Calculated properties

[r²SCAN+rVV10] monoclinic Br2Ge in #11: cell volume per atom = 34.3 Å^3/atom [observed: Br2Ge (P21/c): volume 30.49 Å³/atom (diffraction)]
[r²SCAN+rVV10 shifted to the HSE06 gap] AcSI in R-3m: refractive index at 589 nm (E ⊥ c) = 2.20, index of refraction along c at a wavelength of 589 nm = 2.15
[DFT (r2SCAN)] monoclinic InRh6Ti5 in #10: net magnetic moment μ = 0.00 Bohr magnetons per atom
[DFT (r2SCAN)] trigonal Al2CaSi2 in #164: slope of ω(P) for the highest-energy phonon = 6.4 cm-1/GPa, mode gamma of the highest-energy phonon = 1.09, minimum phonon Gruneisen parameter with a low-frequency cutoff of 50 cm-1 = 0.91, B_0 = 66 GPa
[DFT (r2SCAN)] alpha-AgGaO2 in #166: r²SCAN-calculated energy gap at room temperature = 0.85 eV [observed: optical gap 2.4 eV (powder, optical onset)]
[r²SCAN+rVV10] orthorhombic C14H12InN5O8 in #41: ⟨q_Bader⟩(In) = 2.00 e, ⟨q_Bader⟩(C) = 0.70 e, ⟨q_Bader⟩(O) = -1.24 e, ⟨q_Bader⟩(N) = -0.77 e, ⟨q_Bader⟩(H) = 0.17 e
[DFT (r2SCAN)] Y3MgO in Pm-3m: unscreened intraband plasma energy = 3.01 eV, lowest bulk plasmon energy = 8.84 eV, solar-weighted absorptance of an optically thick sample = 49 %, luminous transmittance of a 10 nm thick film = 24 %, average interband ε₂ between 800 and 2500 nm = 22
[DFT (r2SCAN)] Sc5Co4In in P4/mmm: second-order elastic constant C11 = 177 GPa, second-order elastic constant C12 = 39.2 GPa, second-order elastic constant C13 = 58.6 GPa, second-order elastic constant C33 = 152 GPa, second-order elastic constant C44 = 62.5 GPa, second-order elastic constant C66 = 59.8 GPa
[r²SCAN+rVV10] trigonal F2O6P2Zr in #164: electron DOS mass m_de = 1.8 m0, conduction-band effective DOS at room temperature = 5.8e+19 cm^-3, splitting between the lowest and second-lowest conduction bands = 0.41 eV, effective hole mass = 2.4 m0, hole DOS mass m_dh = 3.7 m0, 300 K effective density of valence-band states N_V = 1.8e+20 cm^-3
[r²SCAN with HSE06 band edges] akimotoite (MgO3Si), oxygen self-interstitial (O(i)) (remark: further charges may be stable): number of unpaired electrons per defect of charge +1 = 1, number of unpaired electrons per defect of charge 0 = 0.00, number of unpaired electrons per defect of charge -2 = 0.00
[DFT (r2SCAN)] BaBiNbO6 in P-31c: computed bandgap energy = 1.96 eV
[r²SCAN+rVV10 with HSE06 band edges] tetragonal Ga2S2Te in #109, sulfur self-interstitial (S(i)): full width at half maximum of the emission band at room temperature for hole capture at charge -2 = 0.32 eV